First-principles data

Crystal	Space group	System	Theory	Result	expt.
ordered Ba0.75Sr0.25	Pm-3m	-	DFT-r2SCAN	mass per unit volume 3.19 g/cc	-
Cs2HfTe3	Cmcm	-	r²SCAN+rVV10	mass per unit volume 5.23 g/cc; energy above the lowest-energy combination of other phases -17 meV per atom; atomisation energy per atom 3.85 eV per atom	-
Cs2CrI6	Fm-3m	-	DFT-PBE	mass per unit volume 4.49 g/cc; energy above the lowest-energy combination of other phases 53 meV per atom; atomisation energy per atom 2.36 eV per atom; total density of states (TDOS) at E_F 1.35 per eV per atom	-
YAlO3	Imma	+0.75% uniaxial strain along [001]	AM05	hole eff. mass (directional harmonic avg.) 0.976 m₀	-
ZrP2O6F2	P-3m1	-	r²SCAN+rVV10	static dielectric constant κ 7.2	-
LiUTe2	R-3m	-	DFT-HSE06	maximum on-site magnetic moment 2.81 μB; magnetization 0.29 T; FM stabilisation energy against the most favourable competing order -1 meV per magnetic atom	-
NbN/2.5 nm HfO2/0.4 nm SiO2 gate stack (cap plane: 2 Sc, O plane: 3 N)	-	-	VASP (PBE)	gate threshold voltage 0.393 V; log₁₀ of the leakage current density through the gate stack -5.82 A/cm²; channel sheet carrier density 5.21 10¹²/cm²; effective workfunction 4.59 eV	-
fcc Ca	-	-	PET-MAD-S 1.6 (machine-learned potential)	longitudinal wave velocity of the polycrystalline aggregate 4.561 km/s; S-wave velocity of the polycrystalline material 2.647 km/s; Debye temperature from elastic wave velocities 249.3 K	longitudinal speed of sound 4180 m/s (α (Cu type, fcc)), transverse speed of sound 2210 m/s (α (Cu type, fcc)), Debye temperature 230 K (fcc, low-temperature value)
monoclinic SiAs	C2/m	-	DFT-r2SCAN	mass per unit volume 3.54 g/cc; energy above the lowest-energy combination of other phases -39 meV per atom; atomisation energy per atom 3.89 eV per atom	density 3.76 g/cm³
alpha-GeTe	R3m	at 4.5 GPa	DFT-PBEsol	stiffness matrix element C44 73.57 GPa; polycrystalline Poisson's ratio ν (Hill average) 0.214; longitudinal wave velocity of the polycrystalline aggregate 4.384 km/s; S-wave velocity of the polycrystalline material 2.643 km/s; Debye temperature from elastic wave velocities 300.9 K	GeTe (R3m) at ambient pressure: Poisson's ratio 0.27 (resonant ultrasound spectroscopy at room temperature), longitudinal speed of sound 3.3 km/s (polycrystal, resonant ultrasound spectroscopy), transverse speed of sound 1.74 km/s (polycrystal, 300 K, resonant ultrasound); GeTe (trigonal, distorted NaCl, R3m) at ambient pressure: Debye temperature 205 K (calorimetric, three-dimensional Debye fit, 50 K to room temperature)
LuCo2Si2	I4/mmm	-	DFT-r2SCAN	mass per unit volume 8.34 g/cc; energy above the lowest-energy combination of other phases -92 meV per atom; atomisation energy per atom 5.37 eV per atom; total density of states (TDOS) at E_F 0.39 per eV per atom	-
ZrCl3	P-1	-	r²SCAN+D4	computed smallest valence-to-conduction band separation at the same k-point 1.07 eV	-
La2SiCl2	C2/m	-	r²SCAN+rVV10	mass per unit volume 4.32 g/cc; energy above the lowest-energy combination of other phases 57 meV per atom; atomisation energy per atom 5.04 eV per atom; total density of states (TDOS) at E_F 0.35 per eV per atom	-
LuMn2Te5	P4/nmm	-	DFT-r2SCAN	formation enthalpy -0.76 eV per atom	-
AgAlSnSe4	I-4	-	r²SCAN+rVV10	mass per unit volume 5.06 g/cc; energy above the lowest-energy combination of other phases 14 meV per atom; atomisation energy per atom 3.61 eV per atom	-
Ba6FeO7	Immm	transition: Néel	r²SCAN+U fit to orders, Monte Carlo	Néel temperature T_N from a fit to the energies of magnetic orderings 99 K	-
TlInSe2	Cm	-	rev-vdW-DF2	formation enthalpy -0.47 eV per atom	-
SrNi3O6	C2/m	double counting: following, kelvin: 600	PBEsol+DMFT at 600 K, paramagnetic	DMFT spectral gap in the paramagnetic state 0.9 eV; maximum persistent local moment μ_loc (one Cartesian component, paramagnetic DMFT) 1.8 μB; largest equal-time local moment along one axis in DMFT 1.84 μB	-
RbBeVO4	F-43m	-	DFT-r2SCAN	formation enthalpy -2.68 eV per atom	-
CaTa2B6	P6/mmm	-	DFT-PBE	atomic volume 10.0 Å3/atom	-
NaCl-type BaS	-	-	HSE06@PBE	computed electronic band gap 3.04 eV	band gap 3.81 eV (NaCl structure, 2 K, indirect, X-Gamma)
Ca3CdBr8	R-3m	-	r²SCAN+rVV10	formation enthalpy -1.98 eV per atom	-
Hf3Ag	Pm-3m	-	PET-OMat-S (machine-learned potential)	atomic volume 20.9 Å3/atom	-
ScTiN2	I41/amd	wavelength: 555, thickness: 200	PBEsol, from the optical spectrum	intraband plasma frequency 5.63 eV	-